Calculated properties

orthorhombic cobalt monophosphide (space group Pnma)
functional: OFR2
volume: 11.2 Å³/atom
expt.: volume 11.66 Å³/atom (diffraction)

NaSr2LaTe4 (space group P2/m)
functional: DFT-LDA
volume: 33.5 Å³/atom

rhombohedral ZnCdMgS<sub>3</sub> (space group R3m), +1% strain applied along the [11-20] axis
functional: DFT (PBEsol)
volume: 22.2 Å³/atom

orthorhombic CdAu<sub>2</sub>GeS<sub>4</sub> (space group Pmn2<sub>1</sub>)
functional: PET-OMat-S (machine-learned potential)
volume: 25.1 Å³/atom

trigonal V<sub>6</sub>CN<sub>2</sub> (space group P-31m)
functional: DFT-LDA
volume: 10.2 Å³/atom

CaNiCrO(PO4)2 (space group Pnma)
functional: r2SCAN+U
volume: 11.8 Å³/atom

NiAs-type SnCu
functional: r2SCAN meta-GGA
volume: 18.6 Å³/atom
expt.: volume 19.33 Å³/atom (diffraction)

tetragonal CuU<sub>2</sub>Sb<sub>4</sub> (space group P-4m2)
functional: r2SCAN meta-GGA
volume: 25.7 Å³/atom

CdAuF5 (space group P-1), -0.75% biaxial strain in the (001) plane
functional: PET-OMat-S+D3(BJ) (machine-learned potential)
volume: 16.4 Å³/atom

Ra2SrMoO6 (space group R-3)
functional: r2SCAN+U
volume: 16.3 Å³/atom

orthorhombic tridymite (silicon dioxide) (space group C222<sub>1</sub>)
functional: r2SCAN meta-GGA
volume: 14.9 Å³/atom
expt.: volume 15.08 Å³/atom (diffraction)

hexagonal ScRbO<sub>2</sub> (space group P6<sub>3</sub>/mmc), 6 GPa
functional: DFT (PBEsol)
volume: 13.6 Å³/atom
expt.: ScRbO2 (P63/mmc) at ambient pressure: volume 14.63 Å³/atom (diffraction)

orthorhombic Nb<sub>4</sub>La<sub>3</sub>C<sub>5</sub> (space group Immm)
functional: r2SCAN meta-GGA
volume: 18.0 Å³/atom

orthorhombic Au<sub>2</sub>Ge (space group Pbcn)
functional: r2SCAN meta-GGA
volume: 18.9 Å³/atom

rhombohedral ordered Sr<sub>2</sub>NBr<sub>0.5</sub>Cl<sub>0.5</sub> (space group R-3m)
functional: r2SCAN meta-GGA
volume: 23.8 Å³/atom

AuSnSb (space group F-43m)
functional: rSCAN
volume: 26.2 Å³/atom